Calculated properties

r2SCAN meta-GGA run on orthorhombic WP2 finished: lattice parameter a = 3.183 Å, lattice parameter b = 11.17 Å, lattice parameter c = 4.990 Å [experiment: a = 3.168, b = 11.165, c = 4.975 Å (295 K, X-ray diffraction, on the paper's own axes)]